HfTaAlC (space group P-6m2) | r2SCAN | magnetic moment per atom 0.0 Bohr magnetons per atom
Heusler Rh2MnAl | r2SCAN | magnetic moment per atom 0.0 Bohr magnetons per atom
CaF2 (space group Fm-3m) | r2SCAN+rVV10 | magnetic moment per atom 0.0 Bohr magnetons per atom
tetragonal Mo2N | r2SCAN | magnetic moment per atom 0.0 Bohr magnetons per atom
LuScAl2O6 (space group P-3m1) | r2SCAN | magnetic moment per atom 0.0 Bohr magnetons per atom
YMg2ZnN3 (space group P6_3/mmc) | r2SCAN | magnetic moment per atom 0.0 Bohr magnetons per atom
CaZnF4 (space group C2/c) | r2SCAN+rVV10 | magnetic moment per atom 0.0 Bohr magnetons per atom
MnPtO4 (space group P2/m) | r2SCAN | magnetic moment per atom 0.0 Bohr magnetons per atom
FeSeS (space group P2_13) | r2SCAN | magnetic moment per atom 0.0 Bohr magnetons per atom
ZrRhGa (space group P-62m) | PBE | magnetic moment per atom 0.0 Bohr magnetons per atom
Cs2IrCl6 (space group I4/mmm) | r2SCAN+rVV10 | magnetic moment per atom 0.0 Bohr magnetons per atom
Nb2Ni6B7 (space group P-3) | PBE | magnetic moment per atom 0.0 Bohr magnetons per atom
UTeO6 (space group R-3) | r2SCAN | magnetic moment per atom 0.0 Bohr magnetons per atom
Cs5Hg6Sn5F29 (space group P2/m) | r2SCAN | magnetic moment per atom 0.0 Bohr magnetons per atom
Au4Hg3 (space group R-3m) | r2SCAN | magnetic moment per atom 0.0 Bohr magnetons per atom
LaPt2Sn2 (space group P2_1/m) | r2SCAN | magnetic moment per atom 0.0 Bohr magnetons per atom
NaBrF2 (space group I-4m2) | r2SCAN | magnetic moment per atom 0.0 Bohr magnetons per atom
wurtzite LiBr | r2SCAN | magnetic moment per atom 0.0 Bohr magnetons per atom
NbC2O4 (space group Cm) | r2SCAN+rVV10 | magnetic moment per atom 0.0 Bohr magnetons per atom
Li2NiP (space group P63/mmc) | PBE | magnetic moment per atom 0.0 Bohr magnetons per atom
V2WOs2Si (space group Cmmm) | r2SCAN | magnetic moment per atom 0.0 Bohr magnetons per atom
NpIr3 (space group Pm-3m) | r2SCAN | magnetic moment per atom 0.0 Bohr magnetons per atom
K3TiCl6 (space group P2_1/c) | r2SCAN+U+rVV10 (remark: the magnetic order is undecided) | magnetic moment per atom 0.1 Bohr magnetons per atom
MgNb2N4 (space group Fd-3m) | r2SCAN | magnetic moment per atom 0.0 Bohr magnetons per atom
Ti6H (space group P-31m) | r2SCAN | magnetic moment per atom 0.0 Bohr magnetons per atom
Ca3CoNi7Cu (space group Cm) | r2SCAN | magnetic moment per atom 0.3 Bohr magnetons per atom
RbAuCl3 (space group Pm-3m) | r2SCAN+rVV10 | magnetic moment per atom 0.0 Bohr magnetons per atom
B20 MnGe | PBE | magnetic moment per atom 1.0 Bohr magnetons per atom [experiment: saturation moment per atom = 1 μB (cubic B20 (FeSi type), ceramic, high-field magnetisation)]
RbTaF6 (space group P6_3/mmc) | PBE | magnetic moment per atom 0.0 Bohr magnetons per atom
Tl-1212 TlBa2PrCu2O7 | r2SCAN (remark: 4f moments left out) | magnetic moment per atom 0.0 Bohr magnetons per atom
RhOF (space group Pmn2_1) | r2SCAN | magnetic moment per atom 0.0 Bohr magnetons per atom
TlIn5S6 (space group P2_1/m) | r2SCAN+rVV10 | magnetic moment per atom 0.0 Bohr magnetons per atom